Calculated properties

At the r2SCAN+U level, Fe2V2O7 (C2/m) shows a bulk modulus divided by modulus of rigidity of 3.47, a longitudinal acoustic velocity of 6.38 km s⁻¹, a S-wave velocity VS of 2.91 km s⁻¹, a mean sound velocity vm of 3.28 km s⁻¹, a TD of 423 K and a glass limit of κ_lat of 1.3 W m⁻¹ K⁻¹.
At the PBEsol level, ordered AlP0.5Sb0.5 (Pmn21) shows a frequency of the lowest Γ-point optical mode (negative values denote imaginary frequencies) of 36.13 cm⁻¹, a Tr(κL)/3 at 300 K of 24.28 W m⁻¹ K⁻¹ and a directionally averaged lattice thermal conductivity at 300 K without isotope scattering of 24.62 W m⁻¹ K⁻¹.
At the r2SCAN+rVV10 level, Ia-3 Dy2O3(110) on Ia-3 Gd2O3(110) shows a work of separation of 3.05 J m⁻², a shortest interfacial contact distance of 2.24 Å and an interface dipole of 0.344 eV.
At the PBEsol level, a rhenium-on-titanium substitution in Ti3Se4 (P63/m) (1/12 substitution) shows an energy of substitution of 3.0 eV.
At the BEEF-vdW level, KV4O10 (Cmcm) shows a volume per atom of 14 Å3/atom. Experiment gives it a volume of 13.26 Å³/atom (diffraction).
According to r2SCAN, Y2Pt6GaB (R-3m) has a mean atoms-in-molecules (AIM) charge on Y of 1.88 e, a mean atoms-in-molecules (AIM) charge on Pt of -0.79 e, a mean atoms-in-molecules (AIM) charge on Ga of 0.63 e and a mean atoms-in-molecules (AIM) charge on B of 0.36 e.
According to r2SCAN, RhSi3P3 (P21) has a piezoelectric stress coefficient e33 maximized over crystal orientation of 0.04 C/m², a maximum longitudinal piezoelectric strain coefficient of 0.2 pC/N, a max. shear d coefficient of 0.9 pC/N, an absolute value of the hydrostatic piezoelectric modulus dh of 0.2 pC/N, a longitudinal g_max of 1.3 mV m/N and a max. thickness-mode k² of 0.0 %.
At the r2SCAN+U level, Ca5FeO6 (C2/m) (T = 300 K) shows a lattice thermal conductivity of 6.4 W m⁻¹ K⁻¹, a phonon thermal conductivity of the isotopically pure crystal of 6.4 W m⁻¹ K⁻¹, a lattice contribution to the thermal conductivity with 100 nm grains of 4.1 W m⁻¹ K⁻¹, a lattice heat diffusivity of 2.4 mm²/s, a CV/V of 2.65 MJ/(m³ K) and a heat-capacity-weighted anharmonic phonon linewidth as a percentage of frequency of 3.0.
According to r2SCAN, Al2SiSe (I-42d) has a one-dimensional r.m.s. amplitude of vibration of aluminum atoms at 298 K of 0.101 Å, a one-dimensional r.m.s. amplitude of vibration of silicon atoms at 298 K of 0.095 Å and a one-dimensional r.m.s. amplitude of vibration of selenium atoms at 298 K of 0.091 Å.
At the r2SCAN level, Li2ScPuO6 (R3) shows a separation of the two highest valence bands in the VBM spin channel of 0.01 eV.
At the r2SCAN level, La2HfO5 (Pnma) shows a √⟨u_a²⟩ of La at 298 K of 0.111 Å, a root mean square displacement (RMSD) of La along the crystallographic b axis at 298 K of 0.071 Å, a u_rms,∥c(La, 298 K) of 0.090 Å, a √⟨u_a²⟩ of Hf at 298 K of 0.070 Å, a root mean square displacement (RMSD) of Hf along the crystallographic b axis at 298 K of 0.053 Å and a u_rms,∥c(Hf, 298 K) of 0.066 Å.
According to r2SCAN, AgZnF3 (R-3c) has a fluorine electric field gradient (Vzz) of 6.81 ×10²¹ V/m² and an asymmetry parameter η of the F EFG tensor of 0.41.